Compound	Symmetry	System	Functional	Remark	Result	measured
Bi<sub>2</sub>SeS<sub>2</sub>	R-3m	absolute temperature 300 K	r2SCAN+rVV10	-	lattice thermal conductivity 2.4 W/(m·K); isotopically pure lattice thermal conductivity 2.4 W/(m·K); lattice contribution to the thermal conductivity with 100 nm grains 1.7 W/(m·K); lattice thermal diffusivity 1.6 mm²/s; C<sub>V</sub> per unit volume 1.46 MJ/(m³ K); heat-capacity-weighted anharmonic linewidth-to-frequency ratio in percent 3.5	Bi2SeS2 (Pnma): thermal conductivity = 0.87 W/(m K) (polycrystal, 99% dense, 295 K, less the electrons' part, laser flash)
Zn<sub>2</sub>P<sub>2</sub>Se<sub>6</sub>	R-3	absolute temperature 300 K	r2SCAN+rVV10	-	lattice thermal conductivity 1.1 W/(m·K); isotopically pure lattice thermal conductivity 1.1 W/(m·K); lattice contribution to the thermal conductivity with 100 nm grains 0.85 W/(m·K); lattice thermal diffusivity 0.63 mm²/s; C<sub>V</sub> per unit volume 1.67 MJ/(m³ K); heat-capacity-weighted anharmonic linewidth-to-frequency ratio in percent 6.6	-
Ba2SeS	R-3m	at 300 K	r2SCAN+rVV10	-	lattice thermal conductivity 5.3 W/(m·K); isotopically pure lattice thermal conductivity 5.4 W/(m·K); lattice contribution to the thermal conductivity with 100 nm grains 3.5 W/(m·K); lattice thermal diffusivity 4.5 mm²/s; C<sub>V</sub> per unit volume 1.17 MJ/(m³ K); heat-capacity-weighted anharmonic linewidth-to-frequency ratio in percent 1.6	-
CuO	P4<sub>2</sub>/mmc	absolute temperature 300 K	r²SCAN	-	lattice thermal conductivity 53 W/(m·K); isotopically pure lattice thermal conductivity 54 W/(m·K); lattice contribution to the thermal conductivity with 100 nm grains 28 W/(m·K); lattice thermal diffusivity 17 mm²/s; C<sub>V</sub> per unit volume 3.05 MJ/(m³ K); heat-capacity-weighted anharmonic linewidth-to-frequency ratio in percent 0.86	CuO (C2/c): thermal conductivity = 17.7 W/(m K) (ceramic, 310.9 K)
CaSeO<sub>3</sub>	P2<sub>1</sub>/c	absolute temperature 300 K	r²SCAN	-	phonon thermal conductivity along the a axis 2.2 W/(m·K); lattice thermal conductivity along the b axis 3.4 W/(m·K); LTC along the c-axis 3.1 W/(m·K)	-
orthorhombic ScLaO<sub>3</sub>	-	absolute temperature 300 K	r²SCAN	-	lattice thermal conductivity 5.2 W/(m·K); isotopically pure lattice thermal conductivity 5.2 W/(m·K); lattice contribution to the thermal conductivity with 100 nm grains 3.1 W/(m·K); lattice thermal diffusivity 2.0 mm²/s; C<sub>V</sub> per unit volume 2.53 MJ/(m³ K); heat-capacity-weighted anharmonic linewidth-to-frequency ratio in percent 2.6	-
D022 Al<sub>3</sub>Ti	-	absolute temperature 600 K	r²SCAN	metallic, and in good metals electrons carry most of the heat; by r2SCAN, their part is 77 W/(m K) at 300 K; the lattice part leaves out scattering by electrons, so may be too high	lattice thermal conductivity 17 W/(m·K); isotopically pure lattice thermal conductivity 18 W/(m·K); lattice contribution to the thermal conductivity with 100 nm grains 14 W/(m·K); lattice thermal diffusivity 6.7 mm²/s; C<sub>V</sub> per unit volume 2.55 MJ/(m³ K); heat-capacity-weighted anharmonic linewidth-to-frequency ratio in percent 1.1	-
Y3CrO6	R-3	at 600 K	r2SCAN+U	-	lattice thermal conductivity 6.2 W/(m·K); isotopically pure lattice thermal conductivity 6.2 W/(m·K); lattice contribution to the thermal conductivity with 100 nm grains 4.1 W/(m·K); lattice thermal diffusivity 2.1 mm²/s; C<sub>V</sub> per unit volume 2.89 MJ/(m³ K); heat-capacity-weighted anharmonic linewidth-to-frequency ratio in percent 2.6	-
BaGeSiS<sub>4</sub>	P2<sub>1</sub>/m	absolute temperature 600 K	r2SCAN+rVV10	-	phonon thermal conductivity along the a axis 0.89 W/(m·K); lattice thermal conductivity along the b axis 1.4 W/(m·K); LTC along the c-axis 0.72 W/(m·K)	-
CrFeZnO<sub>4</sub>	Imma	absolute temperature 600 K	r2SCAN+U	-	phonon thermal conductivity along the a axis 11 W/(m·K); lattice thermal conductivity along the b axis 12 W/(m·K); LTC along the c-axis 11 W/(m·K)	-
X2-Lu2SiO5	C2/c	at 300 K	r²SCAN	-	phonon thermal conductivity along the a axis 3.6 W/(m·K); lattice thermal conductivity along the b axis 3.7 W/(m·K); LTC along the c-axis 3.4 W/(m·K)	thermal conductivity = 5.3 W/(m K) (monoclinic C, single crystal), thermal conductivity = 4.9 W/(m K) (monoclinic, single crystal, 303 K, undoped)
Mg<sub>2</sub>BiNa<sub>3</sub>O<sub>6</sub>	C2/m	absolute temperature 600 K	r²SCAN	-	phonon thermal conductivity along the a axis 3.5 W/(m·K); lattice thermal conductivity along the b axis 3.2 W/(m·K); LTC along the c-axis 2.3 W/(m·K)	-